The electron affinity of boron is 0.28 eV. The electron affinity of neodymium is 0.097 eV. In the gas phase, rhodium has an electron affinity of 1.14 eV as a free atom. The electron affinity of silver is 1.30 eV.